Calculated properties

r2SCAN+rVV10 gives SnBi₂Po₂Te₂ (space group R3̄m) a volume of 34.7 Å³ per atom.
r2SCAN predicts that ScCu2Zn2Ga (space group Cmmm) has a volume of 14.8 Å³ per atom.
revPBE+D3 predicts that zinc blende AlP (+0.5% biaxial strain in the (001) plane) has a volume of 20.6 Å³ per atom.
PBEsol gives Sn₂HfGeSi₂N₈ (space group Cm) a volume of 11.0 Å³ per atom.
SevenNet-0 (machine-learned potential) predicts that PdTe2 (space group P-3m1) (at 3 GPa) has a volume of 24.4 Å³ per atom. Experiment gives PdTe2 (P-3m1) at ambient pressure a volume of 23.90 Å³/atom (113 K, diffraction).
PET-OMAD-S (machine-learned potential) gives LaAgSb₂ (space group P4/nmm) a volume of 25.5 Å³ per atom.
SevenNet-l3i5+D3(BJ) (machine-learned potential) gives SrSbSe₂F (space group P4/nmm) (+1.2% biaxial strain in the (001) plane) a volume of 24.0 Å³ per atom.
PBEsol predicts that SrCa3Te4 (space group Pm-3m) has a volume of 32.5 Å³ per atom.
r2SCAN predicts that Ba2N (space group R-3m) has a volume of 35.6 Å³ per atom. Experiment gives it a volume of 35.03 Å³/atom (293 K, diffraction).
r2SCAN predicts that LiLuO2 (space group R-3m) has a volume of 11.5 Å³ per atom.
r2SCAN+U gives Li₃CoF₆ (space group C2/m) a volume of 10.4 Å³ per atom.
r2SCAN+D4 gives IrPTe (space group P2₁3) a volume of 18.4 Å³ per atom.
r2SCAN predicts that LaMgSi₂ (space group Cmmm) has a volume of 21.7 Å³ per atom.
r2SCAN gives Fe2CuBe3 (space group C2/m) a volume of 9.6 Å³ per atom.
r2SCAN+D4 gives GeHCl₃ (space group P2₁/c) a volume of 25.7 Å³ per atom.
PBEsol predicts that ScNbO4 (space group I-4m2) has a volume of 13.0 Å³ per atom.
PBE predicts that Ag₂HgSnSe₄ (space group Pmn2₁) has a volume of 29.1 Å³ per atom. In experiments on it, the volume is 27.13 Å³/atom (diffraction).
r2SCAN predicts that YPS (space group P4/nmm) has a volume of 19.4 Å³ per atom.
GFN1-xTB (tight binding) predicts that BeTe (space group F4̄3m) (-0.8% biaxial strain in the (001) plane) has a volume of 21.2 Å³ per atom.
r2SCAN+rVV10 gives Sb₄Te₃ (space group R3̄m) a volume of 32.2 Å³ per atom.
r2SCAN+D3(BJ) gives 2H-SnS₂ (-2% biaxial strain in the (0001) plane) a volume of 22.4 Å³ per atom.
r2SCAN gives Rb₂KMoO₃F₃ (space group R3) a volume of 17.8 Å³ per atom.
PET-MAD-S 1.6+D3(BJ) (machine-learned potential) predicts that InAlPAs (space group P3m1) (-0.75% biaxial strain in the (0001) plane) has a volume of 23.7 Å³ per atom.
PBEsol predicts that β-cristobalite SiO₂ (space group I4̄2d) has a volume of 15.1 Å³ per atom. As measured, SiO2 (P3221) has a volume of 13.03 Å³/atom (diffraction).